Values from experiment

- C6H5CdN8 (P-1, 40 atoms per cell, 293 K, diffraction): unit cell volume (experimental) 470.8 Å³, or 11.77 Å³ per atom
- RbN3 (I4/mcm, 16 atoms per cell, X-ray diffraction): unit cell volume (experimental) 299.4 Å³, or 18.71 Å³ per atom